Within DFT (r2SCAN), La2AuGa3Al4 in P-4m2 is found to have a calculated VBM–CBM gap of 0.00 eV. a (001)-oriented cubic CdZrF$_6$ surface in Fm$\bar{3}$m, cubic (12.7 Å film) was studied in hybrid DFT (HSE06), where its calculated VBM–CBM gap equals 7.53 eV. Within HSEsol, NiRuAl2 in I-4m2 is found to have a calculated VBM–CBM gap of 0.00 eV. Within optB88-vdW, hexagonal LuCuSi in P6$_3$/mmc, hexagonal is found to have a calculated VBM–CBM gap of 0.00 eV. α-oxalic acid (C$_2$H$_2$O$_4$) was studied in hybrid DFT (HSE06), where its calculated VBM–CBM gap equals 4.96 eV. orthorhombic NaLiGeSe$_3$ in Cmcm, orthorhombic was studied in r2SCAN+rVV10, where its calculated VBM–CBM gap equals 0.34 eV. a (110)-oriented orthorhombic K$_2$Pd$_2$CoS$_4$ surface in Fmmm, orthorhombic (5.3 Å film) was studied in hybrid DFT (HSE06), where its calculated VBM–CBM gap equals 1.04 eV. GaAsHI in P3m1 was studied in r2SCAN+rVV10, where its calculated VBM–CBM gap equals 0.55 eV. triclinic C$_9$H$_9$ClN$_2$O$_2$ in P$\bar{1}$, triclinic was studied in hybrid DFT (HSE06), where its calculated VBM–CBM gap equals 3.38 eV. rhombohedral ordered In$_{0.25}$Ga$_{0.75}$P in R3m, rhombohedral was studied in CAM-B3LYP, where its calculated VBM–CBM gap equals 4.45 eV. Within HSE03, rhombohedral TaRuCu$_3$Pt in R3m, rhombohedral is found to have a calculated VBM–CBM gap of 0.00 eV. monoclinic Nb$_2$CoIrSn$_2$ in Pm, monoclinic was studied in hybrid DFT (HSE06), where its calculated VBM–CBM gap equals 1.40 eV. trigonal Fe$_6$PtNi$_2$ in P$\bar{3}$m1, trigonal was studied in MN15-L, where its calculated VBM–CBM gap equals 0.00 eV. Ag8MgZn15Ga8S32 in I-4 was studied in r2SCANh, where its calculated VBM–CBM gap equals 2.75 eV. Measurements on Sr2CaWO6 (P21/c) find a band gap of 3.51 eV (double perovskite, powder, optical gap quoted from earlier work). monoclinic Sr$_2$CaWO$_6$ was studied in HSE06, corrected for spin-orbit coupling, where its calculated VBM–CBM gap equals 4.66 eV. Within r2SCAN+D3(BJ), α-CF4 in C2/c is found to have a calculated VBM–CBM gap of 10.47 eV. tetragonal Sr$_2$AlNbO$_6$ in P4/mmm, tetragonal was studied in mBJ, where its calculated VBM–CBM gap equals 1.42 eV. Within WC, Ta2Nb2Co4Si3Ge in I-42m is found to have a calculated VBM–CBM gap of 1.02 eV. orthorhombic Sr$_2$Co$_2$O$_5$ in Ima2, orthorhombic was studied in HSEsol, where its calculated VBM–CBM gap equals 2.59 eV. NbS2BrCl in P-1 was studied in hybrid DFT (HSE06), where its calculated VBM–CBM gap equals 2.43 eV. monoclinic Tl$_2$AlPu$_3$O$_{12}$ in C2/m, monoclinic was studied in hybrid DFT (HSE06), where its calculated VBM–CBM gap equals 2.39 eV. triclinic Ca$_4$AlZr$_4$Ge$_7$O$_{28}$ in P1, triclinic was studied in hybrid DFT (HSE06), where its calculated VBM–CBM gap equals 1.87 eV. Within GW (G₀W₀@HSE06), rhombohedral LaAlP$_2$O$_6$ in R$\bar{3}$m, rhombohedral (at 10 GPa) is found to have a calculated VBM–CBM gap of 5.19 eV. Experiment gives Sr2Ta2O7 (Cmcm) at ambient pressure a band gap of 4.6 eV (powder). Within RS-DDH, orthorhombic Sr$_2$Ta$_2$O$_7$ in Cmcm, orthorhombic (at 20 GPa) is found to have a calculated VBM–CBM gap of 4.67 eV.